crystal & space group & case & method & remark & result & measured \\
\hline
SrSCl & Immm, No. 71 & - & Boltzmann equation in r2SCAN+U & - & proportion of κ$_{lat}$ due to intermode phonon tunnelling at room temperature (Boltzmann transport, r²SCAN+U) 3.90 %; r2SCAN+U Boltzmann-transport phonon thermal conductivity anisotropy factor (highest/lowest direction) at room temperature 2.10; lattice thermal conductivity along the least conductive direction at room temperature (BTE, r2SCAN+U) 2.58 W m⁻¹ K⁻¹; mean relative phonon linewidth at room temperature (BTE, r2SCAN+U) 2.60 %; directionally averaged κ$_L$ at room temperature (BTE, r2SCAN+U) 3.60 W m⁻¹ K⁻¹ & - \\
strontium calcium hafnium oxide SrCaHf$_2$O$_6$ & Pmc2$_1$, No. 26 & - & hybrid DFT (HSE06) & - & calculated E$_g$^dir 6.01 eV; calculated band gap including spin-orbit coupling 5.92 eV; calculated smallest same-k valence-to-conduction gap with SOC 5.92 eV & - \\
cadmium aluminum nitride CdAl$_3$N & Pm-3m, No. 221 & - & DFT (PBEsol) & doubtful: the cell is unstable against strain in DFT & elastic stiffness coefficient c$_{11}$ 87.38 GPa; elastic stiffness coefficient c$_{12}$ 83.10 GPa; elastic stiffness coefficient c$_{44}$ -46.51 GPa & - \\
F-43m TiPtSn(110) on Immm Na2PtO2(001) & - & - & r2SCAN+rVV10 with HSE06 band edges & - & barrier height for holes going from TiPtSn to Na$_2$PtO$_2$ 1.80 eV; barrier height for electrons going from Na$_2$PtO$_2$ to TiPtSn -0.183 eV & - \\
CsBrO$_4$ & I4$_1$/amd, No. 141 & - & r2SCAN+rVV10 & - & crystallographic density D$_x$ 3.95 g cm⁻³; E$_{hull}$ (compound itself excluded from the hull) 244 meV per atom; E$_{coh}$ 2.76 eV atom⁻¹ & - \\
barium strontium nickel germanide BaSrNi$_4$Ge$_2$ & P-6m2, No. 187 & - & DFT (r2SCAN) & - & occupation n_5p per Ba atom 6.0; occupied Ba 5p band center relative to the Fermi level -13.99 eV; occupation n_3d per Ni atom 9.0; occupied Ni 3d band center relative to the Fermi level -1.84 eV; occupation n_4s per Ge atom 1.5; occupied Ge 4s band center relative to the Fermi level -9.36 eV & - \\
Mg-Rh-Au compound Mg$_2$RhAu$_6$ & C2/m, No. 12 & - & DFT (r2SCAN) & - & cell volume per atom 17 Å^3/atom & - \\
Mn-Co-Sn compound MnCoSn & Pmmn, No. 59 & - & DFT (r2SCAN) & - & Mn 3d PDOS at E$_F$ (states/eV/Mn atom) 0.23; Co 3d PDOS at E$_F$ (states/eV/Co atom) 0.53; Sn 5s PDOS at E$_F$ (states/eV/Sn atom) 0.044; Sn 5p PDOS at E$_F$ (states/eV/Sn atom) 0.20 & - \\
PbO & P63mc & - & DD-RSH-CAM & - & calculated E$_g$^dir 3.330 eV & PbO (P4/nmm): smallest direct gap 2.84 eV (300 K, optical absorption) \\
InSe & C2/m & at 300 K & r2SCAN+rVV10 & - & cutoff frequency for 50% of the phonon heat transport 32 1/cm; cutoff frequency for 90% of the phonon heat transport 80 1/cm & - \\
Al$_3$In$_2$PAs$_4$ & I-4m2, No. 119 & germanium dopant on an arsenic site (site 1 of 2), 1 of 12 replaced & MACE-MPA-0 (machine-learned potential) & - & substitution energy 1.2 eV & - \\
manganese oxide Mn$_2$O$_3$ & R-3, No. 148 & -3% equibiaxial strain in (0001) & DFT (PBEsol) & doubtful: two programs disagree under PBEsol & elastic strain energy 6.008 meV per atom & - \\
hafnium zirconium tantalum nitride Hf$_3$Zr$_3$TaN$_8$ & R-3m, No. 166 & - & DFT (r2SCAN) & - & E$_{form}$ -1.8 eV atom⁻¹ & - \\
La-Zn-Ga compound LaZn$_2$Ga$_2$ & I4/mmm, No. 139 & spin-orbit: if heavy & DFT (r2SCAN) & - & electrical resistivity of a square nanowire 8 nm wide at room temperature (r2SCAN, with any SOC correction) 32.0 micro-ohm cm & - \\
barium rhodium cobalt arsenide BaRhCoAs$_2$ & F222, No. 22 & - & DFT (r2SCAN) & - & crystallographic density D$_x$ 7.305 g cm⁻³; mean nearest-neighbour (NN) spacing 2.588 Å; average distance from Ba to its 8 nearest neighbors 3.396 Å & - \\
tetragonal Cd4TeSeS2 & I-42m, no. 121 & H_i defect & hybrid DFT (HSE06) & - & (1+/0) level relative to the valence band maximum 1.57 eV; donor ionization energy (1+/0) 0.02 eV & - \\
La-Cu-Zn compound La$_2$CuZn$_3$ & Pmm2, No. 25 & - & DFT (r2SCAN) & - & E$_{form}$ -0.3 eV atom⁻¹ & - \\
ZrTi2Ni2Pd2As4 & Pm & - & DFT (r2SCAN) & - & V$_{zz}$ at the Zr nucleus -3.22 ×10²¹ V/m²; asymmetry parameter η of the Zr EFG tensor 0.11; magnitude of the Zr quadrupole coupling constant 13.7 MHz; maximum zirconium nuclear quadrupole resonance (NQR) frequency 4.10 MHz & - \\
titanium nickel arsenide Ti$_3$Ni$_7$As$_4$ & C2/m, No. 12 & - & DFT (r2SCAN) & - & ε″ (interband, 3 eV) 15; ε″ (interband, 5 eV) 7.9 & - \\
potassium palladium arsenide K$_3$Pd$_3$As$_2$ & R-3m, No. 166 & - & r2SCAN+rVV10 & - & mean Bader charge on potassium atoms 0.75 e; mean Bader charge on palladium atoms -0.31 e; mean Bader charge on arsenic atoms -0.66 e & - \\
Pb$_2$OClF & Cmme, No. 67 & - & r2SCAN shifted to the HSE06 gap & - & static index of refraction (electronic only) 2.11; electronic part of the relative permittivity (ε$_{el}$) 4.45; n(589 nm) 2.18; Δn (long-wavelength limit) 0.027; birefringence at 589 nm 0.033; Abbe number V$_d$ 21 & - \\
La-Y-In compound LaY$_2$In$_6$ & P6/mmm, No. 191 & - & DFT (r2SCAN) & - & occupation n_5s per In atom 1.0; occupied In 5s band center relative to the Fermi level -6.18 eV; occupation n_5p per In atom 2.1; occupied In 5p band center relative to the Fermi level -2.83 eV & - \\
indium tantalum fluoride InTaF$_6$ & R-3, No. 148 & - & r2SCAN+rVV10 & - & crystallographic density D$_x$ 5.49 g cm⁻³; E$_{hull}$ (compound itself excluded from the hull) -58 meV per atom; E$_{coh}$ 5.15 eV atom⁻¹ & - \\
orthorhombic V$_2$O$_5$ & Pmmn, No. 59 & - & r2SCAN and r2SCAN+rVV10 & - & electronic part of the relative permittivity (ε$_{el}$) 5.26; lattice contribution to the static dielectric constant 12.9; RI 2.29; refractive index anisotropy (Δn) 0.508; sub-bandgap reflectance 0.154; electronic contribution to the polarizability 12.1 Å³ per formula unit & electronic permittivity 4, refractive index 2.42 \\
amorphous Hf60Ba35Sc5 oxide & - & - & r2SCAN+rVV10 & a learned potential made the glass & harmonic specific heat at 100 K 0.140 J/g·K; harmonic specific heat at 150 K 0.194 J/g·K; harmonic specific heat at 200 K 0.235 J/g·K; harmonic specific heat at 250 K 0.265 J/g·K; harmonic specific heat at room temperature 0.286 J/g·K; harmonic specific heat at 400 K 0.312 J/g·K & - \\
Y3SnN & Pm-3m & - & DFT (PBEsol) & doubtful: two programs disagree under PBEsol & cell volume per atom 21 Å^3/atom & - \\
HfSnO4 & P2/c & carriers: electrons & HSE06 with spin-orbit coupling where it matters, over all directions & - & m$_e$* 0.48 m₀ & - \\
bismuth copper oxide Bi$_3$CuO$_6$ & P2/m, No. 10 & Cu(2p) photoemission peak, reference: copper, in space group 225 & DFT (r2SCAN) & - & initial-state BE shift 1.06 eV & - \\
gadolinium tungsten oxide Gd$_2$WO$_6$ & P2$_1$2$_1$2$_1$, No. 19 & - & DFT (r2SCAN) & - & magnetization M 0.0 μB/atom & - \\
Ba4OI6 & P63mc & - & r2SCAN+rVV10 & - & F$_{vib}$ including zero-point energy at 50 K 15 meV per atom; F$_{vib}$ including zero-point energy at 100 K 6 meV per atom; F$_{vib}$ including zero-point energy at 200 K -29 meV per atom; F$_{vib}$ including zero-point energy at 298 K -75 meV per atom; F$_{vib}$ including zero-point energy at 600 K -260 meV per atom; F$_{vib}$ including zero-point energy at 1000 K -566 meV per atom & - \\
Mg$_2$K$_2$AsP & P4mm, No. 99 & vacant potassium site, 1a position (0, 0, 0), optimal growth conditions for forming this defect & r2SCAN+rVV10 with HSE06 band edges & - & formation energy E$_f$ of the defect with charge 0 for a Fermi level at the top of the valence band 1.30 eV; formation energy E$_f$ of the defect with charge -1 for a Fermi level at the top of the valence band 1.45 eV & - \\
BiTiSe2 & C2/c & - & DFT (r2SCAN) & - & elastic stiffness constant C$_{11}$ 151 GPa; elastic stiffness constant C$_{12}$ 34.7 GPa; elastic stiffness constant C$_{13}$ 40.4 GPa; elastic stiffness constant C$_{22}$ 90.1 GPa; elastic stiffness constant C$_{23}$ 27.7 GPa; elastic stiffness constant C$_{33}$ 88.7 GPa & - \\